DFT results

We ran PET-OMAD-S+D3(BJ) (machine-learned potential) on Ag2HgSnSe4 [I-42m] and found that its volume is 26 Å³ per atom. In experiments on Ag2HgSnSe4 (Pmn21), the volume is 27.13 Å³/atom (diffraction).
When B9C2N9 [R3m] is calculated with PBEsol, the volume is 6 Å³ per atom.
When Ba3Sr5Ti8O24 [P4/mmm] is calculated with rigid-ion Morse (force field), the volume is 12 Å³ per atom.
When K2LiBP2O8 [P2_1/c] is calculated with r²SCAN, the volume is 13 Å³ per atom.
When SiCO4 [I-4] is calculated with rev-vdW-DF2, the volume is 10 Å³ per atom.
We ran HSE06 on TiNbAl3Pt3 [Pmm2] and found that its volume is 15 Å³ per atom.
When AgIn [Pm-3m] is calculated with r²SCAN, the volume is 21 Å³ per atom.
When Ag4Cu5O10 [C2/m] is calculated with r²SCAN, the volume is 12 Å³ per atom.